cubic manganese cobalt iridium silicide (MnCoIrSi) [F-43m], (331)-oriented surface
functional: r2SCAN+rVV10
E_surf: 2.56 J/m2

triclinic ZnGa3ON3 [P1], electrons
functional: r2SCAN + spin-orbit coupling
thermoelectric power (TEP) at 600 K with doping of 1e+18 per cubic centimetre: -370 uV/K
thermoelectric power (TEP) at 600 K with doping of 1e+19 per cubic centimetre: -184 uV/K
thermoelectric power (TEP) at 600 K with doping of 1e+20 per cubic centimetre: -59 uV/K

cubic titanium rhodium arsenide (TiRhAs) [F-43m]
functional: DFT-r2SCAN
atomic volume: 16.8 Å3/atom
measured: TiRhAs (Pnma): volume 14.88 Å³/atom (diffraction)

monoclinic intermetallic Sr2PdZn2 [C2/m]
functional: DFT-r2SCAN
B_0: 37 GPa

monoclinic palladium bismuth antimonide (Pd3Bi2Sb2) [C2/m]
functional: DFT-r2SCAN
density of states at the Fermi level: 0.43 per eV per atom

rhombohedral strontium calcium yttrium sulfide (SrCaY4S8) [R3m]
functional: r2SCAN+rVV10
average net Bader charge per Sr atom: 1.52 e
average net Bader charge per Ca atom: 1.54 e
average net Bader charge per Y atom: 2.05 e
average net Bader charge per S atom: -1.41 e

tetragonal Co6GeSi [P4/mmm]
functional: DFT-r2SCAN
average net Bader charge per Co atom: -0.03 e
average net Bader charge per Ge atom: 0.00 e
average net Bader charge per Si atom: 0.19 e

α-quartz GeO2 [P3_121], V_Ge–H_i center
functional: DFT-HSE06
remark: v_Ge–H_i(-3) may not be converged; v_Ge–H_i can rearrange into a lower defect
transition level ε(−/3−) measured from the VBM: 4.16 eV
transition level ε(−/3−) measured down from the CBM: 1.31 eV